V2Ir3Pt3 intermetallic (P-6m2, no. 187) was studied in r2SCAN, where its spontaneous magnetization equals 0.072 T and its spin polarisation at the Fermi level equals 13 %.
Within HSE06, GaSe2 (gallium selenide) (P1, no. 1) is found to have a computed smallest direct gap of 1.64 eV and a computed Eg^SOC of 1.58 eV.
Within r2SCAN, TaFeCoZn intermetallic (F-43m, no. 216) is found to have a volume per atom of 13.1 Å³/atom.
Within r2SCAN with HSE06 band edges, a F_O center in ScTiSbO6 (P-31c, no. 163) is found to have a zero-phonon transition energy for hole capture by the q = 0 defect of 3.62 eV, a lattice relaxation energy for hole capture by the 0 charge state of 0.90 eV, a mean phonon energy ħω for hole capture at q = 0 of 74 meV, a lower-bound estimate of the Huang–Rhys parameter S for hole trapping in charge state 0 of 12.1, a classical activation energy for non-radiative capture of a hole by the defect with charge 0 of 2.07 eV and an emission maximum assuming radiative hole capture by a center of charge 0 of 2.73 eV.
Within HSE06, Au on Si's site in diamond cubic Si (Fd-3m) (remark: another spin is within 0.1 eV) is found to have a net magnetic moment of the defect with charge +1 of 2 Bohr magnetons, a net magnetic moment of the defect with charge 0 of 3 Bohr magnetons and a net magnetic moment of the defect with charge -1 of 0 Bohr magnetons.
Within r2SCAN+rVV10, Na(100) (Im-3m) on a TaP(001) (I41md) substrate is found to have a minimum atom–atom distance between film and substrate of 3.11 Å and a contact potential of -1.85 eV.
Within AM05, ordered NaInS1.5Te0.5 (C2, no. 5) is found to have an effective mass of electrons of 0.27 m₀.
A Br_S center in RbAuZnS2 (rubidium gold zinc sulfide) (C2/m, no. 12) (1 in every 12 substituted) was studied in r2SCAN (remark: doubtful: a label or description may not fit the structure that was computed), where its mean dopant-site bond length (CN = 3) equals 2.884 Å.
The (10-10) surface of La6FeGe2S14 (P3, no. 143) (top layer S, then S, La, GeS, LaS, S, La, S, S and Fe, from the bulk band edges) was studied in HSE06, where its E_vac − E_VBM equals 6.05 eV.
Within r2SCAN + SOC, Sr5Ti2N6 (strontium titanium nitride) (C2/c, no. 15) is found to have a hole-band spin splitting of 0.00 meV, a coefficient α of the SOC-induced valence-band spin splitting of 0.00 eV Å, a conduction-electron spin splitting of 0.00 meV and a conduction-band spin-splitting constant α of 0.00 eV Å.
P-6m2 InSe(0001) on P-3m1 TiS2(0001) was studied in r2SCAN+rVV10 with HSE06 band edges, where its valence-band edge of the film above that of the substrate equals 0.284 eV and its conduction-band edge of the film above that of the substrate equals 0.771 eV.
Valence-band holes in tantalum oxide phosphate (P4/n, no. 85) was studied in r2SCAN + SOC, where its highest power factor normalised by the relaxation time at 300 K equals 27 ×10¹⁰ W/(m K² s), its highest power factor normalised by the relaxation time at 600 K equals 49 ×10¹⁰ W/(m K² s) and its highest power factor normalised by the relaxation time at 900 K equals 61 ×10¹⁰ W/(m K² s).
Within r2SCAN, Y3Zn4Ge4 (yttrium zinc germanide) (Immm, no. 71) is found to have a real part of the relative permittivity at 633 nm of 3.3 and an ε2 at 633 nm of 20.
Fr2TlYbF6 (francium thallium ytterbium fluoride) (Fm-3m, no. 225) was studied in r2SCAN, where its electron DOS effective mass equals 18 m₀, its electron effective density of states (Nc) at 300 K equals 1.9e+21 per cm³, its energy distance to the next-lowest conduction band with the same spin orientation equals 3.84 eV, its spin splitting between the conduction band edges equals 3.87 eV, its valence-band hole effective mass equals 3.3 m₀ and its hole density-of-states effective mass equals 3.5 m₀.
TaNb4C4 (I4/m) was studied in r2SCAN, where its N(EF) equals 0.34 per eV per atom.
KPbScBr6 (P-31c) was studied in r2SCAN+rVV10, where its enthalpy of formation equals -1.65 eV per atom.
Within r2SCAN+rVV10, FrBaAs (Pnma) is found to have a computed smallest direct gap of 1.28 eV, a computed Eg^SOC of 1.29 eV and a computed smallest same-k valence-to-conduction gap with SOC of 1.29 eV.
The (110) surface of Zr2MoCu intermetallic (P4/mmm, no. 123) (film thickness 9.4 Å) was studied in PBEsol, where its work function φ equals 4.27 eV.
Cs3Pb2F9 (P-3m1) was studied in r2SCAN, where its volume per atom equals 22.4 Å³/atom.
Within PBEsol, GaAl3N4 (R3m) (at 4 GPa) is found to have a computed Eg of 2.87 eV. As measured, Al0.75Ga0.25N (alloy, wurtzite, P63mc) has a band gap of 5.25 eV (film, 300 K, deep-UV photoluminescence).
Within r2SCAN, NiPt2Cu2 intermetallic (C2/m, no. 12) is found to have a single-crystal elastic constant C46 of -12.4 GPa.
Within r2SCAN, YbCo2Ge2 (ytterbium cobalt germanide) (I4/mmm, no. 139) is found to have a free-carrier plasma energy without interband screening of 3.12 eV, a smallest eigenvalue of the unscreened plasma frequency tensor of 2.89 eV, a localized surface plasmon resonance quality factor −ε1/ε2 at 633 nm of 0.10, an opaque-surface solar absorptance α_sol of 47 %, a visible light transmittance of a 10 nm film of 40 % and a mean imaginary dielectric constant ε₂ due to interband transitions at wavelengths of 800 to 2500 nm of 34.
Ba3Al2MoO8 (P-3m1) was studied in HSE06, where its maximum absolute site-projected moment within Mo spheres equals 1.11 Bohr magnetons.
MnNp2N3 (manganese neptunium nitride) (Immm, no. 71) was studied in r2SCAN, where its n(N 2p) per atom summed over filled states equals 3.9 and its nitrogen 2p band centre (filled states only, Fermi level at zero) equals -3.93 eV.